Calculated properties

the Bethe-Salpeter equation (on r²SCAN's bands) run on wulfenite (MoO4Pb) finished: S1 exciton binding energy (BSE) = 0.523 eV, energy offset ΔE of the lowest optically bright exciton from the lowest singlet state = 0.000 meV, total oscillator strength f_tot of the first bright exciton = 4.00 per nm³, f_osc (first bright exciton, optimal polarization) = 6.0 per nm³, singlet–triplet energy gap ΔEST = 134.9 meV
PBEsol run on B1 ClLi finished: average volume per atom = 16.2 A^3/atom; vs lab value: volume = 17.00 Å³/atom (diffraction)
r2SCAN run on intermetallic Li2AlZn (F-43m), 1/1 superlattice finished: Voigt-Reuss-Hill Poisson ratio ν_VRH = 0.168, vL (polycrystal) = 5.925 km/s, shear sound speed (polycrystalline) = 3.741 km/s, Debye temperature derived from elastic moduli = 500.1 K
r2SCAN run on TiFe3 (Pm-3m) finished: E_form = 0.00 eV atom⁻¹
HSE06, on the structure from r²SCAN0 run on B2BeH2O5 (P1) finished: optical dielectric constant ε∞ calculated with HSE06 = 2.78
optB86b-vdW run on P2S6Zn2 (C2/m) finished: average volume per atom = 19.8 A^3/atom
PBE run on WMoGe2Si2 (Cmmm), (010) surface, 8.1 Å film finished: nearest-neighbor distance averaged over all atoms = 2.562 angstrom, geometric slab thickness excluding atomic radii = 7.234 angstrom, smallest interatomic separation = 2.427 angstrom
r²SCAN+rVV10 run on BiCl3 (bismuth chloride) (P-3) finished: computed VBM–CBM gap = 3.88 eV
r2SCAN run on intermetallic LaNiCu (P-6m2) finished: net magnetic moment μ = 0.00 μB per atom
PBE+D4 run on InGa3As4 (Pmm2) finished: average volume per atom = 24.3 A^3/atom
a learned potential, quasi-harmonic to first order, on a structure that the potential relaxed and DFT didn't run on intermetallic ReRhPt (Pnma) finished: linear thermal expansion coefficient αc at 300 K calculated with a machine learning interatomic potential = 5.9 ×10⁻⁶ K⁻¹
PET-OMAD-S (machine-learned potential) run on pyrite-type RhTe2 finished: compression modulus = 107 GPa
r2SCAN run on Pb2Mg5Se7 (R-3m) finished: r2SCAN electronic dielectric constant = 7.84
PBEsol run on rhombohedral Al4C3 (R-3m), -1% isotropic strain within the (0001) plane finished: compression modulus = 177 GPa; vs lab value: unstrained Al4C3 (R-3m): bulk modulus = 233 GPa
r2SCAN run on LaH3 (lanthanum hydride) (P63cm) finished: average volume per atom = 12.2 A^3/atom
r²SCAN+rVV10 run on BiGeO6V (P312) finished: net magnetic moment μ = 0.00 μB per atom